First-principles data

| Formula | Space group | experiment | Functional | Result |
|---|---|---|---|---|
| Pd3Te2 | R32 | - | DFT (r2SCAN) | resistivity ρa at T = 300 K 18 μΩ·cm; c-axis resistivity at 300 K 18 μΩ·cm |
| Hf2V3Ir | R-3m | - | DFT (r2SCAN) | resistivity ρa at T = 300 K 20 μΩ·cm; c-axis resistivity at 300 K 16 μΩ·cm |
| La₂RhIn₈ | P4/mmm, No. 123 | - | DFT (r2SCAN) | resistivity ρa at T = 300 K 17 μΩ·cm; c-axis resistivity at 300 K 41 μΩ·cm |
| ErSi | Cmcm, No. 63 | - | DFT (r2SCAN) | resistivity ρa at T = 300 K 64 μΩ·cm; resistivity ρb at T = 300 K 35 μΩ·cm; c-axis resistivity at 300 K 11 μΩ·cm |
| La2Ni2Zn | Immm | - | DFT (r2SCAN) | resistivity ρa at T = 300 K 56 μΩ·cm; resistivity ρb at T = 300 K 82 μΩ·cm; c-axis resistivity at 300 K 120 μΩ·cm |
| PtSi | Cmcm, No. 63 | PtSi (Pnma): resistivity 28 μΩ cm; PtSi (phase not stated): resistivity 28 μΩ cm (single crystal, high-purity bulk) | DFT (r2SCAN) | resistivity ρa at T = 300 K 24 μΩ·cm; resistivity ρb at T = 300 K 38 μΩ·cm; c-axis resistivity at 300 K 22 μΩ·cm |
| IrO2 | P42/mnm | resistivity 28 μΩ cm (rutile, single crystal, in the basal plane, 300 K, resistivity), resistivity 49 μΩ cm (rutile, single crystal, along c, 300 K, resistivity) | DFT (r2SCAN) | resistivity ρa at T = 300 K 7.5 μΩ·cm; c-axis resistivity at 300 K 12 μΩ·cm |
| Ca₂PdGe₃ | P6/mmm, No. 191 | - | DFT (r2SCAN) | resistivity ρa at T = 300 K 33 μΩ·cm; c-axis resistivity at 300 K 26 μΩ·cm |
| WNiP2 | P63/mmc | - | PBEsol + SOC | resistivity ρa at T = 300 K 24 μΩ·cm; c-axis resistivity at 300 K 23 μΩ·cm |
| CaNi₂Ge₂ | I4/mmm, No. 139 | - | DFT (r2SCAN) | resistivity ρa at T = 300 K 19 μΩ·cm; c-axis resistivity at 300 K 16 μΩ·cm |